According to r2SCAN, rhombohedral Cr3Cu2GeS8 [R-3m, no. 166] (calculated at 300 K) (remark: metallic, and in good metals electrons carry most of the heat; the lattice part leaves out scattering by electrons, so may be too high) has a lattice thermal conductivity (κl) along [100] of 13 W/(m K), a lattice contribution to the b-axis thermal conductivity of 13 W/(m K) and a lattice thermal conductivity along the c axis of 13 W/(m K).
According to r²SCAN with HSE06 band edges, a substitutional Li impurity at the Zn site in tetragonal Al2ZnGeN4 [I-42m, no. 121] (remark: further charges may be stable) has a FWHM at 300 K of the luminescence from electron capture by a centre of charge 0 of 0.57 eV.
According to rMS-RPBEl, the (110) monoclinic In6P2As3Sb surface [P2/m, no. 10] (10.3-Å-thick slab) has a work function of 4.19 eV.
According to r²SCAN+SOC, tetragonal Pd14TiZr [P4/mmm, no. 123] has a density of states within about 0.4 eV of the Fermi energy of 0.889 states/eV per atom.
At the r²SCAN+rVV10 level, monoclinic C8H7KO2Se [P21/c, no. 14] shows a formation enthalpy of -0.29 eV per atom.
According to MACE-MPA-0 (machine-learned potential), hexagonal Mg6Se5S [P-62m, no. 189] (remark: without LO-TO splitting) has a highest optical phonon frequency at Γ of 337 cm-1.
At the r2SCAN level, NdZnSbO [P4/nmm] (at 600 K) shows an a-axis lattice thermal conductivity of a single 100 nm grain of 1.8 W/(m K), an intragranular κ_lat along the b axis (grain size 100 nm) of 1.8 W/(m K) and a lattice thermal conductivity along the c axis within a single 100 nm grain of 0.71 W/(m K).
According to r2SCAN, ScNi [Pm-3m] has a shear elastic modulus of 50 GPa and a Young's modulus of elasticity of 130 GPa.
At the HSE06 + spin-orbit coupling level, conduction electrons in orthorhombic CdHg2Te2S [Cmc21, no. 36] shows a largest ratio of power factor to scattering time at 300 K of 0.84 ×10¹⁰ W/(m K² s), a largest ratio of power factor to scattering time at 600 K of 2.3 ×10¹⁰ W/(m K² s) and a largest ratio of power factor to scattering time at 900 K of 4.4 ×10¹⁰ W/(m K² s).
At the r2SCAN level, the (001) tetragonal AuReTa2 surface [P4/nmm, no. 129] (slab: large) shows an E_ads(H) from r2SCAN of -0.16 eV.
At the r²SCAN + spin-orbit coupling level, orthorhombic PdCs2Br3Cl [Amm2, no. 38] shows a spin-splitting energy ΔE (VB) of 0.00 meV and a spin splitting of the conduction band of 0.00 meV.
According to r2SCAN, hexagonal Ga3InSc5 [P63/mcm, no. 193] has a mean Bader charge on scandium atoms of 1.34 e, a mean Bader charge on indium atoms of -0.76 e and a mean Bader charge on gallium atoms of -1.99 e.
According to r2SCAN, AgCuGa2O4 [P-6m2] (at 300 K) has a lattice heat conductivity of 23 W/(m K), a phonon thermal conductivity of the isotopically pure crystal of 23 W/(m K), a lattice thermal conductivity including grain-boundary scattering (100 nm grains) of 13 W/(m K), a thermal diffusivity of the lattice of 8.0 mm²/s, an isochoric heat capacity per unit volume of 2.84 MJ/(m³ K) and a heat-capacity-weighted anharmonic linewidth-to-frequency ratio in percent of 1.6.
According to HSE06+D3, CO2-III [Cmce] (+2.4% uniaxial strain along [100]) has a computed smallest direct gap of 8.720 eV and a mh* (harmonic average over directions) of 3.184 m₀.
According to r²SCAN+U+rVV10 shifted to the HSE06 gap, trigonal RhNiRbCl6 [P312, no. 149] has a refractive index extrapolated to infinite wavelength of 1.85, a high-frequency dielectric constant of 3.43, a refractive index at 589 nm of 1.91, a birefringence Δn at long wavelengths of 0.059, a birefringence value (Δn) at λ = 589 nm of 0.075 and an Abbe number (νd) of 20.
At the HSE06 level, LaNiPdSnAs [P4/nmm] shows a bandgap calculated with spin–orbit coupling (SOC) of 0.00 eV.
According to derived from AMSET without the carriers' screening of phonons (r²SCAN's bands fitted to HSE06's, with spin-orbit coupling), and from the phonons' Boltzmann equation (r²SCAN+rVV10), beta-gallium monosulfide has a figure of merit zT at 300 K and optimal hole doping, with κl from first principles of 0.0051.
According to r²SCAN shifted to the HSE06 gap + spin-orbit coupling, orthorhombic Ba5GeBi2 [Pnma, no. 62] has a computed energy difference ΔE (absorption onset minus band gap) of 0.13 eV, a direct absorption edge (α = 10 μm⁻¹) of 1.14 eV, an absorption coefficient at 589 nm from direct transitions of 42 per μm and a photovoltaic efficiency limit of a 0.5 μm film from direct optical transitions of 15.9 %.
According to TASK, tetragonal ZnBeTe2 [I-42d, no. 122] has an electron band mass of 0.36 m₀.
At the r²SCAN+rVV10 level, cubic HfRb2TeO6 [Fm-3m, no. 225] shows a bulk modulus K of 174 GPa.
According to r²SCAN shifted to the HSE06 gap, monoclinic Sr6CuC2N7 [P21/c, no. 14] has a computed energy difference ΔE (absorption onset minus band gap) of 0.12 eV, a direct absorption edge (α = 10 μm⁻¹) of 3.17 eV, an absorption coefficient at 589 nm from direct transitions of 0.00 per μm and a photovoltaic efficiency limit of a 0.5 μm film from direct optical transitions of 13.1 %.
At the optB86b-vdW level, tetragonal GaZr2 [I4/mcm, no. 140] shows a formation enthalpy of -0.49 eV per atom. Measurements on it find a formation enthalpy of -160.2 kJ/mol (powder, high-temperature direct synthesis calorimetry).
At the r2SCAN level, a random substitutional alloy of Hf0.733Mg0.267Rh [Pm-3m, no. 221] (remark: The cell didn't keep the structure that is given, since it was strained by 5%, so its values are those of a distorted form) shows an average length of the hafnium–rhodium bonds in this structure of 2.78 Å and an average length of the magnesium–rhodium bonds in this structure of 2.83 Å.
At the r2SCAN level, monoclinic Hg2B12H12 [P21/c, no. 14] shows a Hg 5d electron count per atom (filled states) of 9.9, a centre of gravity of the occupied Hg 5d states with respect to the top of the valence band of -5.26 eV, a B 2p electron count per atom (filled states) of 2.4, a centre of gravity of the occupied B 2p states with respect to the top of the valence band of -2.71 eV, a H 1s electron count per atom (filled states) of 1.0 and a centre of gravity of the occupied H 1s states with respect to the top of the valence band of -2.83 eV.
According to r²SCAN+rVV10, monoclinic PaS3 [P21/m, no. 11] has a density of states at the Fermi level with spin-orbit coupling of 0.51 per eV per atom.
According to r2SCAN, tetragonal Cu2ZnSnS4 (copper zinc tin sulfide) [P-42c, no. 112] has an electric field gradient Vzz at S of 10.6 ×10²¹ V/m², a ηQ(S) of 0.33, an abs(CQ) for S of 17.8 MHz and a highest pure quadrupole resonance frequency of sulfur of 9.07 MHz.
According to HSE06, a substitutional S impurity at the O site next to an interstitial K atom in alpha-quartz silicon dioxide (remark: S_O–K_i(+2) is lower with its parts further apart) has an Eb (S_O⁺¹ + K_i⁺¹ ⇌ (S_O–K_i)⁺², > 0 is attractive) of -0.99 eV.
According to r²SCAN+D3(BJ)-ATM+SOC, the (101) tetragonal Ga5Sc4Ca surface [P4/mmm, no. 123] (9.9-Å-thick slab) has a density of states within about 0.2 eV of the Fermi energy of 0.566 states/eV per atom.
According to r2SCAN, La2Ge3Si [Fmmm] has a V/N of 23.7 Å^3/atom.
At the r²SCAN+U level, the (111) cubic potassium hexafluoromanganate surface (K termination above 3 F) shows a direction-averaged surface stress (tensile positive) of 0.2 N/m.
At the r2SCAN level, Sc2Zr3TaN6 [C2/m] shows a visible light transmittance of a 10 nm film of 69 %, a hyperbolic bandwidth of 0.00 eV and an absorptive part ε2 of the interband dielectric function averaged from 800 to 2500 nm of 43.
At the anisotropic Eliashberg theory in r²SCAN level, hexagonal W2ScC3 [P63/mcm, no. 193] shows an anisotropic Eliashberg Tc (r2SCAN) of 0.0 K.